Simulation summary

Q: What does PET-OMAD-S (machine-learned potential) give for RhNi (P4/mmm)?
A: The lowest optical phonon at the zone centre (negative if imaginary) is 208.4 cm⁻¹, the mean linear thermal expansion coefficient at 300 K is 10.01 10⁻⁶/K, the thermal expansion coefficient across the c axis at 300 K is 10.97 10⁻⁶/K, the thermal expansion coefficient along the c axis at 300 K is 8.092 10⁻⁶/K, the mean Grüneisen parameter at 300 K is 2.390 and the heat capacity at constant pressure at 300 K is 47.40 J/(mol K).

Task: estimate the r2SCAN meta-GGA result for SrZn6Al4 (P-6m2).
Answer: energy above hull 121 meV/atom, cohesive energy 2.35 eV/atom, states at Fermi level 0.28 per eV per atom, unenhanced Sommerfeld coefficient 7.2 mJ/(mol K²) and density 4.94 g/cm³

Q: What does PBEsol+DMFT give for Ru2Pt7 (P-31m)?
A: The electronic heat capacity coefficient γ is 37.044 mJ/(mol K²).

Task: estimate the r2SCAN meta-GGA result for Y2Rh5Ga2Bi (P4/mbm).
Answer: energy above hull 0.0 meV/atom, cohesive energy 5.13 eV/atom, states at Fermi level 0.24 per eV per atom, unenhanced Sommerfeld coefficient 5.7 mJ/(mol K²), density 9.89 g/cm³ and formation energy with spin-orbit coupling -0.773 eV/atom

Task: estimate the PBEsol+DMFT result for the (100) face of Pd4Ni5 (I4/mmm) (7.8-Å-thick slab).
Answer: electronic heat capacity coefficient γ 212.67 mJ/(mol K²)

Task: estimate the r2SCAN meta-GGA result for Sr2Ca3Pd2 (C2/m).
Answer: energy above hull 23 meV/atom, cohesive energy 3.01 eV/atom, states at Fermi level 0.43 per eV per atom, unenhanced Sommerfeld coefficient 7.07 mJ/(mol K²) and density 3.68 g/cm³

Q: What does r²SCAN+rVV10 give for amorphous Ge16As9Si7Se68 (remark: a learned potential made the glass)?
A: The vibrational entropy at 300 K is 4.71 k_B per atom and the zero-point energy is 30.6 meV/atom.

Task: estimate the r2SCAN meta-GGA result for ScHfIn (I4mm).
Answer: energy above hull 72 meV/atom, cohesive energy 4.56 eV/atom, states at Fermi level 0.64 per eV per atom, unenhanced Sommerfeld coefficient 4.50 mJ/(mol K²), density 8.35 g/cm³ and formation energy with spin-orbit coupling -0.302 eV/atom

Q: What does r²SCAN+U give for lithium cobalt phosphate (LiCoPO4) (C2/c)?
A: The vibrational entropy (50 K) is 3.5 J/(mol K), the vibrational entropy (100 K) is 21.0 J/(mol K), the vibrational entropy (200 K) is 67.2 J/(mol K), the vibrational entropy (298 K) is 108.5 J/(mol K), the vibrational entropy (600 K) is 204.4 J/(mol K) and the vibrational entropy (1000 K) is 286.3 J/(mol K).

Task: estimate the r2SCAN meta-GGA result for DyMnCu4P3 (Pnma).
Answer: energy above hull 0.0 meV/atom, states at Fermi level 0.05 per eV per atom, unenhanced Sommerfeld coefficient 0.99 mJ/(mol K²), density 7.32 g/cm³ and net moment without 4f moments 0.00 μB per formula unit

Task: estimate the r2SCAN meta-GGA result for ordered Sr0.5Ca0.5RhIn2 (Amm2).
Answer: energy above hull 7 meV/atom, cohesive energy 3.66 eV/atom, states at Fermi level 0.46 per eV per atom, unenhanced Sommerfeld coefficient 4.36 mJ/(mol K²) and density 7.12 g/cm³

Q: What does r²SCAN+rVV10, harmonic give for YSb3Se6 (P2_1/m)?
A: The ratio of the lowest phonon gap's upper edge to its lower (1 if there is no gap) by r2SCAN is 1, the zero-point energy by r2SCAN is 22.3 meV per atom and the vibrational entropy at 298 K by r2SCAN is 420 J/(mol K).

Task: estimate the r²SCAN, harmonic result for Sc2PtGe (P2_1/m).
Answer: vibrational entropy at 298 K by r2SCAN 139.2 J/(mol K), highest phonon at Γ without the LO shift by r2SCAN 277 cm⁻¹, most imaginary phonon (negative, or 0 if there is none) by r2SCAN 0 cm⁻¹, lowest optical phonon at Γ (negative if imaginary) by r2SCAN 64 cm⁻¹, mean phonon frequency by r2SCAN 160 cm⁻¹ and zero-point energy by r2SCAN 29.7 meV per atom

Task: estimate the r2SCAN meta-GGA result for Mg3Au4Al7 (C2/m).
Answer: energy above hull 77 meV/atom, cohesive energy 3.51 eV/atom, states at Fermi level 0.27 per eV per atom, unenhanced Sommerfeld coefficient 8.8 mJ/(mol K²), density 6.98 g/cm³ and formation energy with spin-orbit coupling -0.393 eV/atom

Q: What does r²SCAN+rVV10, harmonic give for AgIn3As2Se2 (P-4m2)?
A: The highest phonon by r2SCAN with dispersion forces is 236 cm⁻¹, the vibrational entropy at 298 K by r2SCAN with dispersion forces is 332.0 J/(mol K), the frequency of the most imaginary phonon by r2SCAN with dispersion forces (negative, or 0 if there is none) is 0 cm⁻¹, the root-mean-square displacement of In along one axis at 0 K by r2SCAN is 0.0427 Å, the mean force constant of In by r2SCAN is 131 N/m and the root-mean-square displacement of In along one axis at 298 K by r2SCAN with dispersion forces is 0.1186 Å.

Task: estimate the r2SCAN meta-GGA result for ScCuGa (C2/m).
Answer: energy above hull 34 meV/atom, cohesive energy 4.11 eV/atom, states at Fermi level 0.38 per eV per atom, unenhanced Sommerfeld coefficient 2.67 mJ/(mol K²) and density 6.01 g/cm³

Q: What does r2SCAN meta-GGA give for Zr10Al6O (P-31m)?
A: The energy above hull is 42 meV/atom, the cohesive energy is 5.51 eV/atom, the states at Fermi level is 0.83 per eV per atom, the unenhanced Sommerfeld coefficient is 33.3 mJ/(mol K²) and the density is 5.49 g/cm³.

Task: estimate the r2SCAN meta-GGA result for Ca2Ni7P4 (Pmn2_1).
Answer: energy above hull 0.0 meV/atom, cohesive energy 4.66 eV/atom, states at Fermi level 0.55 per eV per atom, unenhanced Sommerfeld coefficient 17.0 mJ/(mol K²) and density 5.93 g/cm³

Task: estimate the PET-OMAD-S (machine-learned potential) result for BaSr2Si6 (R-3).
Answer: mean linear thermal expansion coefficient at 300 K 12.62 10⁻⁶/K, mean Grüneisen parameter at 300 K 1.220, heat capacity at constant pressure at 300 K 206.10 J/(mol K) and entropy at 298.15 K 273.06 J/(mol K)

Q: What does r2SCAN meta-GGA give for Pd3Au3Ga2 (P-62m)?
A: The energy above hull is 37 meV/atom, the cohesive energy is 3.90 eV/atom, the states at Fermi level is 0.47 per eV per atom, the unenhanced Sommerfeld coefficient is 8.80 mJ/(mol K²), the density is 13.77 g/cm³ and the formation energy with spin-orbit coupling is -0.368 eV/atom.

Task: estimate the r2SCAN meta-GGA result for Rb2UO2Cl4·2H2O (P-1).
Answer: isochoric heat capacity (50 K) 118 J/(mol K), isochoric heat capacity (100 K) 195 J/(mol K), isochoric heat capacity (200 K) 261 J/(mol K), isochoric heat capacity (298 K) 288 J/(mol K), isochoric heat capacity (600 K) 318 J/(mol K) and isochoric heat capacity (1000 K) 334 J/(mol K)

Q: What does PBEsol+DMFT give for Ni3Pt4Cu (P4/mmm) (+2% uniaxial strain along [001])?
A: The electronic heat capacity coefficient γ is 54.176 mJ/(mol K²).

Q: What does r2SCAN meta-GGA give for MnAu4 (I4/m)?
A: The isochoric heat capacity (50 K) is 68.5 J/(mol K), the isochoric heat capacity (100 K) is 104.0 J/(mol K), the isochoric heat capacity (200 K) is 119.0 J/(mol K), the isochoric heat capacity (298 K) is 122.0 J/(mol K), the isochoric heat capacity (600 K) is 124.0 J/(mol K) and the isochoric heat capacity (1000 K) is 124.5 J/(mol K).

Task: estimate the a learned potential, harmonic, at constant volume, on a structure that the potential relaxed and DFT didn't result for CrTiSbO6 (P312).
Answer: harmonic heat capacity at 298 K by a learned potential 157.5 J/(mol K)

Q: What does r2SCAN meta-GGA give for Ti4V2Si3C3 (C2/c)?
A: The energy above hull is 45 meV/atom, the cohesive energy is 6.20 eV/atom, the states at Fermi level is 0.43 per eV per atom, the unenhanced Sommerfeld coefficient is 12.1 mJ/(mol K²) and the density is 4.68 g/cm³.

Task: estimate the PBEsol+DMFT result for Pd4CuIn (P3m1) (on the lattice of Ag4CuIn).
Answer: electronic heat capacity coefficient γ 13.446 mJ/(mol K²)

Task: estimate the r²SCAN+rVV10 result for MnFeTe4 (C2/m).
Answer: energy above hull 50 meV/atom, cohesive energy 3.27 eV/atom, states at Fermi level 0.47 per eV per atom, unenhanced Sommerfeld coefficient 6.60 mJ/(mol K²), density 6.74 g/cm³ and formation energy with spin-orbit coupling -0.210 eV/atom

Task: estimate the r2SCAN meta-GGA result for Ti3MoC4 (I4/mmm).
Answer: energy above hull 42 meV/atom, cohesive energy 7.04 eV/atom, states at Fermi level 0.28 per eV per atom, unenhanced Sommerfeld coefficient 5.28 mJ/(mol K²) and density 5.91 g/cm³

Q: What does PBEsol+DMFT give for CrCuAl (P4/nmm)?
A: The electronic heat capacity coefficient γ is 3.129 mJ/(mol K²).

Task: estimate the r2SCAN meta-GGA result for RuAl2 (Pnma).
Answer: lowest optical phonon at the zone centre (negative if imaginary) 87.64 cm⁻¹, mean linear thermal expansion coefficient at 300 K 8.983 10⁻⁶/K, mean Grüneisen parameter at 300 K 1.826, heat capacity at constant pressure at 300 K 66.90 J/(mol K) and entropy at 298.15 K 71.19 J/(mol K)
When RuAl2 (orthorhombic TiSi2 type, Fddd) is measured, the heat capacity is 62.01 J/(mol K) (ceramic, 300 K, laser flash).

Q: What does r²SCAN+U give for tetratitanium heptoxide (Ti4O7) (P1)?
A: The isochoric heat capacity (50 K) is 15 J/(mol K), the isochoric heat capacity (100 K) is 65 J/(mol K), the isochoric heat capacity (200 K) is 157 J/(mol K), the isochoric heat capacity (298 K) is 206 J/(mol K), the isochoric heat capacity (600 K) is 254 J/(mol K) and the isochoric heat capacity (1000 K) is 266 J/(mol K).
As measured, Ti4O7 (P-1) has a heat capacity of 49.83 cal/(mol K) (298 K).

Task: estimate the r²SCAN+U result for MnTi2O5 (C2/c).
Answer: vibrational entropy (50 K) 5.6 J/(mol K), vibrational entropy (100 K) 27.2 J/(mol K), vibrational entropy (200 K) 86.4 J/(mol K), vibrational entropy (298 K) 140.8 J/(mol K), vibrational entropy (600 K) 260.0 J/(mol K) and vibrational entropy (1000 K) 356.8 J/(mol K)